Simulation summary

Calculations on zinc blende ZnS (F4̄3m) with LAK (remark: without LO-TO splitting) yield a highest Γ-point phonon frequency of 270 cm-1. As measured, it has a highest zone-centre phonon of 277 cm⁻¹ (Raman scattering at room temperature).
Calculations on Cu1 O2 Pb1 (Imma) with r²SCAN+U yield a modulus of rigidity of 31 GPa and a tensile modulus of 85 GPa.
With r²SCAN+rVV10, we obtain for AsF5 (P63/mmc) a principal component of the electric field gradient at the arsenic site of -3.43 ×10²¹ V/m², an EFG asymmetry parameter η at the As site of 0.00, an As quadrupolar coupling magnitude of 25.8 MHz and an As NQR frequency ν_NQR (highest line) of 12.9 MHz.
Calculations on H1 O1 Rb1 (Cmc2₁) with DFT-r2SCAN yield an E_hull of 0.0 meV atom⁻¹, a cohesive energy per atom of 3.38 eV atom⁻¹ and a D_calc of 3.61 g/cm^3. In the lab, H1 O1 Rb1 (P21/m) shows a density of 3.203 g/cm³ (284 K).
Calculations on Tl3La2BiS6 (C2/m) with r²SCAN+rVV10 yield a first-neighbor distance r(Bi–S) of 2.84 Å, a first-neighbor distance r(La–S) of 2.89 Å and a first-neighbor distance r(Tl–S) of 3.22 Å.
With r²SCAN+rVV10, we obtain for the PtTeS/arsenene vdW heterojunction an Eb of 14.90 meV/Å^2, a d_interlayer of 3.317 Å and an interface dipole Δ of 0.417 eV.
With r²SCAN+rVV10, we obtain for a (0001) slab of Ba1 Ga2 O4 (P6₃22) (remark: from the mean of two faces 1.1 eV apart; about 0.3 eV more on a face of like energy; the crystal distorts in a learned potential) a semilocal electron affinity χ = E_vac − EC of 2.53 eV and a depth of the valence band maximum below the vacuum level in semilocal DFT of 6.15 eV.
With DFT-HSE06, we obtain for Fe1 O8 Pu1 Sc2 (Cmmm) a calculated minimum direct band gap of 2.56 eV.
With DFT-r2SCAN, we obtain for Ba3Lu2O5S (P4/mmm) a calculated bandgap of 3.28 eV.
With DFT-r2SCAN, we obtain for the (111) surface of CaScH5 (C2/c) a semilocal electron affinity χ = E_vac − EC of 3.64 eV and a depth of the valence band maximum below the vacuum level in semilocal DFT of 5.10 eV.
Calculations on Ba2 O4 V1 (P2₁/c) with r²SCAN+U yield a Ba root mean square displacement (1D RMSD) at 298 K of 0.097 Å, a V root mean square displacement (1D RMSD) at 298 K of 0.079 Å and an O root mean square displacement (1D RMSD) at 298 K of 0.121 Å.
Calculations on Cl6 Mn1 Sn1 V1 (P3̄1c) with r²SCAN+U+rVV10 yield a volume per atom of 24.5 Å³ per atom.
With rVV10, we obtain for Hf1 S1 Te1 (P3̄m1) a softest optical mode frequency at q = 0 (negative if unstable) of 21.23 cm-1.
Calculations on Ag1 O8 S2 V1 (R3̄) with r²SCAN+U yield a magnetization M of 0.17 μB/atom.
With DFT-r2SCAN, we obtain for La2Ni5B4 (C2/m) a CIELAB lightness of 75, a color coordinate a* of 2, a yellowness (b*) of 1 and a chroma in the CIE L*a*b* colour space of 2.
Calculations on antisite indium on the molybdenum sublattice in Bi3 In1 Mo2 O12 (C2/c) (growth conditions most conducive to defect formation) with r²SCAN with HSE06 band edges yield a ΔEf(q = 0) with the Fermi energy at the VBM of 4.24 eV, a ΔEf(q = -2) with the Fermi energy at the VBM of 6.67 eV and a ΔEf(q = -3) with the Fermi energy at the VBM of 7.93 eV.